Task: estimate the PBEsol on HSE06 bands + spin-orbit coupling result for holes in LiNbO3-type ZnSnO3 [R3c] (remark: At their thermal speed the carriers would travel less than 0.5 nm between collisions, so transport in bands, which the calculation assumes, doesn't hold).
Answer: density of states mass of all valleys at 300 K 8.0 m_e, effective density of states at 300 K 56 ×10¹⁹ per cm³, modelled Seebeck coefficient at 1e18 per cm3 at 300 K 730 μV/K, modelled highest power factor at 300 K 7.9 μW/(cm K²), electronic permittivity 4.20 and static permittivity 17.0

Task: estimate the r²SCAN+rVV10 result for Tl2HgSiTe4 [I-42m, tetragonal].
Answer: energy above hull 0.0 meV/atom, cohesive energy 2.79 eV/atom, density 7.58 g/cm³ and formation energy with spin-orbit coupling -0.223 eV/atom
Experiment gives Tl2HgSiTe4 (I-42m) a density of 7.687 g/cm³ (tetragonal, X-ray density).

Q: What does r2SCAN give for Gd5Ge3C [P63/mcm]?
A: The energy of formation is -0.77 eV/atom.

Q: What does PBEsol give for rock-salt RbF (remark: without LO-TO splitting)?
A: The top optical phonon is 148 cm-1.
Experimentally, it has a highest zone-centre phonon of 156 cm⁻¹ (far-infrared reflection).

Task: estimate the G₀W₀@r²SCAN (with r²SCAN's spin-orbit coupling added) result for SrHf(BO3)2 [R-3, rhombohedral].
Answer: theoretical least direct gap by G0W0 with spin-orbit coupling 8.27 eV and theoretical excess of the least direct gap over the band gap by G0W0 with spin-orbit coupling 0.10 eV

Q: What does r²SCAN+U give for LiMnPuO6 [P-31c, trigonal]?
A: The electrons per atom (filled shells, O 2p) is 4.6 and the band centre from the valence band top (filled shells, O 2p) is -2.58 eV.

Q: What does r2SCAN give for La8IrPt2C [P2/m, monoclinic]?
A: The interband ε2 (0.5 eV) is 61, the interband ε2 (0.75 eV) is 38, the interband ε2 (1 eV) is 32, the interband ε2 (1.25 eV) is 28, the interband ε2 (1.5 eV) is 19 and the interband ε2 (2 eV) is 14.

Task: estimate the r2SCAN result for the complex formed by nitrogen substituting for carbon and nitrogen substituting for carbon in 3C-SiC [F-43m, cubic].
Answer: binding energy (positive if they attract) (N_C(+1) + N_C(+1) → N_C–N_C(+2)) -0.48 eV

Q: What does HSE06 give for Sr3Al2P4 [Pnnm, orthorhombic]?
A: The theoretical least direct gap is 1.47 eV and the theoretical band gap with spin-orbit coupling is 1.47 eV.

Task: estimate the r2SCAN result for TiTa2Mn [P4/mmm, tetragonal].
Answer: lowest optical phonon at the zone centre (negative if imaginary) 102.7 cm⁻¹

Q: What does PBEsol give for Ag2ClI [P3m1, trigonal] ([11-20] axis strained uniaxially by +1%)?
A: The mean transverse strain is -0.435 %.

Task: estimate the r2SCAN result for FeCoIr4 [Cmc21].
Answer: sizes of spin moments (with spin-orbit coupling, Fe) 3.08 μB and sizes of spin moments (with spin-orbit coupling, Co) 1.84 μB

Q: What does r2SCAN give for Gd2Fe2I [P63/mmc, hexagonal]?
A: The log moment slope with log volume is 0.48.

Task: estimate the HSE06 result for FeGa [Cmcm, orthorhombic] (remark: not the ground state; without LO-TO splitting).
Answer: top optical phonon 275 cm-1

Task: estimate the r2SCAN result for CuReO4 [P3121, trigonal].
Answer: density 5.15 g/cm³, energy above competing phases 26 meV/atom and cohesive energy 5.16 eV/atom
In experiments on CuReO4 (phase not stated), the density is 5.7 g/cm³.

Q: What does HSE12s give for Mg5Y [Cmmm, orthorhombic] (+2.4% shear, axes [001] and [100])?
A: The lowest optical phonon at the zone centre (negative if imaginary) is 137.3 cm⁻¹.

Task: estimate the r²SCAN+U and HSE06 result for Co3TeO6 [R3, rhombohedral].
Answer: largest shear thickness coupling k2 1.0 %, largest clamped film e31f 0.33 C/m² and largest harvesting figure 1.3 GPa

Task: estimate the r2SCAN result for Y2CuGa [P4/mmm, tetragonal].
Answer: mean Bader basin volume (Y) 16.9 Å³, mean Bader basin volume (Cu) 25.2 Å³ and mean Bader basin volume (Ga) 28.8 Å³

Task: estimate the PBEsol result for the (001) surface of TbScGe [I4/mmm].
Answer: surface energy 0.94 J/m2

Task: estimate the r2SCAN result for Li6NICl2 [C2/m, monoclinic].
Answer: energy above hull 25 meV/atom, cohesive energy 3.08 eV/atom, density 2.27 g/cm³ and formation energy with spin-orbit coupling -1.271 eV/atom

Q: What does r²SCAN+rVV10 give for Ba12Pd5Ag [C2/m, monoclinic]?
A: The resistivity times mean free path along worst axis is 54.7 ×10⁻¹⁶ Ω m².

Q: What does r2SCAN give for Na3TlO2 [Pnma, orthorhombic] (remark: without LO-TO splitting)?
A: The top optical phonon is 451 cm-1.

Task: estimate the PBEsol result for Nb3CrRu4 [Im-3m, cubic].
Answer: bulk modulus 250 GPa

Task: estimate the r2SCAN result for Sc3In2N5 [C2/m, monoclinic].
Answer: volume 11.9 Å³/atom

Q: What does HSE06 give for NaSbN2 [I-42d, tetragonal]?
A: The theoretical band gap is 2.53 eV.

Task: estimate the HSE06 result for Zr2NbCN [C2, monoclinic].
Answer: volume 13.9 Å³/atom

Task: estimate the r²SCAN+rVV10 result for antifluorite K2Se.
Answer: theoretical band gap 2.49 eV

Q: What does r2SCAN give for ScCmO3 [Pnma]?
A: The energy above hull is 0.0 meV/atom, the cohesive energy is 6.98 eV/atom, the density is 8.80 g/cm³, the net moment is 0.00 μB per formula unit and the formation energy with spin-orbit coupling is -3.695 eV/atom.

Q: What does r²SCAN+rVV10 give for K3Bi3TiS8 [R-3m, rhombohedral]?
A: The energy above hull is 24 meV/atom, the cohesive energy is 3.70 eV/atom, the density is 4.29 g/cm³ and the formation energy with spin-orbit coupling is -0.970 eV/atom.

Task: estimate the r²SCAN+U result for BaMnMo2O8 [R-3, rhombohedral].
Answer: Curie Weiss temperature -16 K

Task: estimate the DD-RSH-CAM result for nitrogen substituting for oxygen in AgSnO(AsO4) [C2/c, monoclinic] (Wyckoff position 8f (0.1, 0.21, 0.62)).
Answer: transition level above valence band (+1/0) 0.20 eV, transition level below conduction band (+1/0) 3.77 eV, transition level above valence band (0/-1) 2.27 eV and transition level below conduction band (0/-1) 1.70 eV

Task: estimate the r2SCAN result for Li8GeO6 [P63cm, hexagonal].
Answer: volume 9.2 Å³/atom
As measured, Li8GeO6 (P63cm) has a volume of 9.37 Å³/atom (diffraction).